Y<sub>3</sub>Cu<sub>2</sub>Ge<sub>4</sub> (space group C2/m); r²SCAN; calculated band gap: 0.00 eV
InGa<sub>5</sub>Se<sub>5</sub>S (space group Cm); LDA; calculated band gap: 0.69 eV
Cu2SnO3 (space group Imm2); PBEsol; calculated band gap: 0.00 eV
TlOBr (space group Pmmn); HSE06+D3(BJ); calculated band gap: 1.71 eV
KMg<sub>4</sub>PAs<sub>2</sub> (space group P4/mmm), under 4 GPa; HSE06; calculated band gap: 1.50 eV
Sr<sub>2</sub>SnS<sub>4</sub> (space group Pnma); HSE06; calculated band gap: 3.60 eV
Zr<sub>3</sub>N<sub>4</sub> (zirconium(IV) nitride) (space group R-3m); HSE06; calculated band gap: 1.93 eV [lab value: Zr3N4 (cubic (c-Zr3N4), I-43d): band gap = 1.6 eV]
In<sub>2</sub>S<sub>3</sub> (indium sulfide) (space group R-3c); r2SCAN+rVV10; calculated band gap: 1.07 eV [lab value: In2S3 (I41/amd): band gap = 2.1 eV]
LaNi<sub>2</sub>PO (space group Cmcm); HSE06; calculated band gap: 0.00 eV
IrAs3 (space group Im-3); AM05; calculated band gap: 0.19 eV
Cd<sub>5</sub>OS<sub>4</sub> (space group I-4m2); evGW0; calculated band gap: 2.07 eV
SrMgRh<sub>2</sub>Ge<sub>2</sub> (space group P-3m1); AM05; calculated band gap: 0.00 eV
wurtzite cadmium telluride; GW (G0W0 from r2SCAN); calculated band gap: 1.86 eV [lab value: CdTe (P63mc): band gap = 1.47 eV (film, UV-Vis absorption)]
CaMgO<sub>2</sub> (calcium magnesium oxide) (space group Pnma); HSE06; calculated band gap: 4.98 eV
Mo<sub>3</sub>SSe<sub>3</sub>Te<sub>2</sub> (space group P3m1); HSE12s; calculated band gap: 0.00 eV
Sc<sub>2</sub>Pt<sub>2</sub>Ga<sub>3</sub>Sn (space group Cm); r²SCAN; calculated band gap: 0.00 eV